Praseodymium's first ionization energy is 5.47 eV. Tables give the first ionization energy of neodymium as 5.53 eV. Promethium's first ionization energy is 5.58 eV. What is the first ionization energy of samarium? It is 5.64 eV. The measured first ionization energy of europium is 5.67 eV. Gadolinium's first ionization energy is 6.15 eV.